Computed values

r2SCAN run on tetragonal CrRh12Zn3 (space group P4/mmm, tetragonal), in the CrPt12Zn3 lattice finished: magnetic moment = 0.1 μB/atom
LDA run on trigonal BaIrSnO6 (space group P312, trigonal) (remark: not the ground state) finished: magnetic moment = 0.2 μB/atom
r2SCAN run on monoclinic NaTiSe2 (space group C2/c, monoclinic) finished: magnetic moment = 0.2 μB/atom
r²SCANh run on BeAl7Ta16O48 (space group Cmmm) (remark: the magnetic order is undecided) finished: magnetic moment = 0.0 μB/atom
r2SCAN run on trigonal W3Mn8Al (space group P3m1, trigonal) finished: magnetic moment = 0.0 μB/atom
r2SCAN run on orthorhombic ZrFe2BC (space group Cmcm, orthorhombic) finished: magnetic moment = 0.0 μB/atom
r2SCAN run on tetragonal EuTi2Sb2O (space group P4/mmm, tetragonal) finished: magnetic moment = 1.0 μB/atom
r2SCAN run on hexagonal RbSc2Ti3N6 (space group P6_3/mmc, hexagonal) finished: magnetic moment = 0.0 μB/atom
HSEsol run on LaTiSbO6 (space group P-1) finished: magnetic moment = 0.0 μB/atom
r²SCAN+U run on monoclinic CrTaO4 (space group P2/c, monoclinic) finished: magnetic moment = 0.0 μB/atom
r²SCAN+U run on hulsite (Fe3O2(BO3)) finished: magnetic moment = 0.0 μB/atom
r²SCAN+U run on Ca2AgCuF8 (space group P-1) finished: magnetic moment = 0.0 μB/atom
r2SCAN run on hexagonal Fe3SnSi2 (space group P6/mmm, hexagonal) finished: magnetic moment = 0.0 μB/atom
r²SCAN+rVV10 run on monoclinic Rb2PuO2Cl4 (space group C2/m, monoclinic) finished: magnetic moment = 0.0 μB/atom
PBEsol run on NiWO4 (space group P2/c), +1% biaxial strain in the (010) plane finished: magnetic moment = 0.3 μB/atom
r²SCAN+rVV10 run on orthorhombic Cs2PdAs (space group Cmcm, orthorhombic) finished: magnetic moment = 0.1 μB/atom
r²SCAN+U run on Ag2UBr6 (space group R-3) finished: magnetic moment = 0.2 μB/atom
r2SCAN run on monoclinic Sc6SnSe3 (space group P2_1/m, monoclinic) finished: magnetic moment = 0.0 μB/atom
r²SCAN+rVV10 run on Cu3ReCl2F6 (space group C2/m) finished: magnetic moment = 0.2 μB/atom
PBEsol run on FeB (space group Cmcm), +2.4% biaxial strain in the (001) plane finished: magnetic moment = 0.7 μB/atom; vs experiment: unstrained FeB (Pnma): saturation moment per atom 0.56 μB (extrapolated to 0 K)
r2SCAN run on cubic Ni3FeTe4 (space group P-43m, cubic) finished: magnetic moment = 0.0 μB/atom
HLE17 run on monoclinic Cs4IrS4 (space group C2/m, monoclinic), ε = +3% along [100], all other strain components zero (remark: not the ground state) finished: magnetic moment = 0.3 μB/atom
HSE06+D3 run on HfAu2 (space group I4/mmm) finished: magnetic moment = 0.1 μB/atom
r²SCAN+U run on triclinic Hf2MoO6 (space group P-1, triclinic) finished: magnetic moment = 0.2 μB/atom
r2SCAN run on trigonal Ba2TeCl2 (space group P-3m1, trigonal) finished: magnetic moment = 0.0 μB/atom
r2SCAN run on monoclinic Na3U2TaN6 (space group C2/m, monoclinic) finished: magnetic moment = 0.0 μB/atom
PBEsol+U+SOC run on trigonal PbMn2O6 (space group P-31m, trigonal) (remark: not the ground state) finished: magnetic moment = 0.7 μB/atom
r2SCAN run on tetragonal UAgSb2 (space group P4/nmm, tetragonal) finished: magnetic moment = 0.7 μB/atom
PBEsol+SOC run on Heusler MnCo2Si (space group Fm-3m, cubic), biaxial ε_∥ = -0.5%, (001) plane finished: magnetic moment = 1.2 μB/atom; vs experiment: unstrained MnCo2Si (Fm-3m): saturation moment per atom 1.225 μB
r2SCAN run on LiAgFeNbO5 (space group C2) finished: magnetic moment = 0.0 μB/atom
HSE12s run on Hf4Fe3Ir (space group P4/mmm) finished: magnetic moment = 0.9 μB/atom
PBEsol+SOC run on trigonal Mn3HgS2Te2 (space group P3m1, trigonal) (remark: not the ground state) finished: magnetic moment = 1.9 μB/atom